r2SCAN+U run on CoFe2F8 in I-42m finished: largest local spin moment inside an integration sphere = 4.04 Bohr magnetons
DFT-r2SCAN run on Sc2TiSnN in P4/mmm finished: largest local spin moment inside an integration sphere = 0.61 Bohr magnetons
DFT-r2SCAN run on Nb6VW in Amm2 finished: largest local spin moment inside an integration sphere = 1.61 Bohr magnetons
r2SCAN+U run on rhombohedral Zn2CoWO6 in R3, #146 finished: largest local spin moment inside an integration sphere = 2.60 Bohr magnetons
DFT-r2SCAN run on orthorhombic EuPtSb in Pnma, #62 finished: largest local spin moment inside an integration sphere = 6.75 Bohr magnetons, energy difference E_non-AM − E_AM between the most stable non-altermagnetic and altermagnetic orders = -3.7 meV per magnetic atom
r2SCAN+U run on orthorhombic NiSO4 in Pmn21, #31 finished: largest local spin moment inside an integration sphere = 1.74 Bohr magnetons, energy difference E_non-AM − E_AM between the most stable non-altermagnetic and altermagnetic orders = -3.6 meV per magnetic atom; vs expt.: NiSO4 (orthorhombic, Cmcm): ordered moment 2.1 μB (for Ni, 4.2 K)
r2SCAN+U run on monoclinic KFe2Mo2O10H3 in C2/m, #12 finished: largest local spin moment inside an integration sphere = 3.44 Bohr magnetons, average spin splitting in the highest 1 eV of occupied states = 0.041 eV, avg. spin splitting (CBM to CBM + 1 eV) = 0.042 eV, energy difference E_non-AM − E_AM between the most stable non-altermagnetic and altermagnetic orders = 0.0 meV per magnetic atom
r2SCAN+U+rVV10 run on monoclinic Fe2O(CO3)2 in C2/c, #15 finished: largest local spin moment inside an integration sphere = 3.68 Bohr magnetons, energy difference E_non-AM − E_AM between the most stable non-altermagnetic and altermagnetic orders = -5.2 meV per magnetic atom
r2SCAN+rVV10 run on orthorhombic CsScUSe5 in Cmcm, #63 finished: largest local spin moment inside an integration sphere = 1.97 Bohr magnetons
r2SCAN+rVV10 run on orthorhombic VSe2 in Cmce, #64 finished: largest local spin moment inside an integration sphere = 1.05 Bohr magnetons, energy difference E_non-AM − E_AM between the most stable non-altermagnetic and altermagnetic orders = -1.0 meV per magnetic atom
DFT-r2SCAN run on tetragonal MgVRh2 in P4/mmm, #123 finished: largest local spin moment inside an integration sphere = 1.02 Bohr magnetons
r2SCAN+U run on Lu2Cu(SO4)2(TeO3)2 in P-1 finished: largest local spin moment inside an integration sphere = 0.73 Bohr magnetons
DFT-r2SCAN run on B20 FeGe in P213 finished: largest local spin moment inside an integration sphere = 2.26 Bohr magnetons, average spin splitting in the highest 1 eV of occupied states = 0.081 eV, avg. spin splitting (CBM to CBM + 1 eV) = 0.051 eV; vs expt.: ordered moment 1 μB (for Fe)
DFT-r2SCAN run on TiCoNiSn in F-43m finished: largest local spin moment inside an integration sphere = 1.45 Bohr magnetons
r2SCAN+U run on AgCrO2 in P2/c finished: largest local spin moment inside an integration sphere = 2.44 Bohr magnetons
DFT-r2SCAN run on tetragonal Sr2FeCrAsO3 in P4/nmm, #129 finished: largest local spin moment inside an integration sphere = 2.87 Bohr magnetons
r2SCAN+U run on monoclinic Na3Fe5O9 in C2/c, #15 finished: largest local spin moment inside an integration sphere = 3.98 Bohr magnetons, average spin splitting in the highest 1 eV of occupied states = 0.020 eV, avg. spin splitting (CBM to CBM + 1 eV) = 0.008 eV
DFT-r2SCAN run on MnIn4 in Im-3m finished: largest local spin moment inside an integration sphere = 3.16 Bohr magnetons
DFT-r2SCAN run on Sr2MgIrO6 in Fm-3m finished: largest local spin moment inside an integration sphere = 1.11 Bohr magnetons
r2SCAN+rVV10 run on CdMnSe2 in P3m1 finished: largest local spin moment inside an integration sphere = 4.28 Bohr magnetons
DFT-r2SCAN run on tetragonal GdVO4 in P4/nbm, #125 finished: largest local spin moment inside an integration sphere = 6.90 Bohr magnetons
r2SCAN+U run on CsTlPuO4 in Imma finished: largest local spin moment inside an integration sphere = 1.90 Bohr magnetons, energy difference E_non-AM − E_AM between the most stable non-altermagnetic and altermagnetic orders = -35 meV per magnetic atom
r2SCAN+rVV10 run on tetragonal Rb2OsCl5F in I4mm, #107 finished: largest local spin moment inside an integration sphere = 0.92 Bohr magnetons
DFT-r2SCAN run on cubic EuRh3C in Pm-3m, #221 finished: largest local spin moment inside an integration sphere = 6.47 Bohr magnetons
DFT-r2SCAN run on tetragonal UGeSe in I4/mmm, #139 finished: largest local spin moment inside an integration sphere = 2.20 Bohr magnetons; vs expt.: ordered moment 0.3 μB (UGeTe type, for U)
r2SCAN+rVV10 run on Ba2YMnS5 in Cmc21 finished: largest local spin moment inside an integration sphere = 3.46 Bohr magnetons, energy difference E_non-AM − E_AM between the most stable non-altermagnetic and altermagnetic orders = -14 meV per magnetic atom
r2SCAN+rVV10 run on monoclinic C12H16Cu3N16O2 in C2/m, #12 finished: largest local spin moment inside an integration sphere = 0.63 Bohr magnetons
DFT-r2SCAN run on orthorhombic Sc3Fe4Ge4 in Immm, #71 finished: largest local spin moment inside an integration sphere = 2.55 Bohr magnetons, energy difference E_non-AM − E_AM between the most stable non-altermagnetic and altermagnetic orders = -128 meV per magnetic atom
r2SCAN+U run on orthorhombic CaTi2O4 in Cmcm, #63 finished: largest local spin moment inside an integration sphere = 0.64 Bohr magnetons, energy difference E_non-AM − E_AM between the most stable non-altermagnetic and altermagnetic orders = -94 meV per magnetic atom
r2SCAN+rVV10 run on triclinic C18H12Br2MnN6 in P-1, #2 finished: largest local spin moment inside an integration sphere = 4.06 Bohr magnetons
r2SCAN+rVV10 run on RbLiUTe3 in Cmcm finished: largest local spin moment inside an integration sphere = 2.16 Bohr magnetons
DFT-r2SCAN run on SrCr6Ge6 in Amm2 finished: largest local spin moment inside an integration sphere = 3.08 Bohr magnetons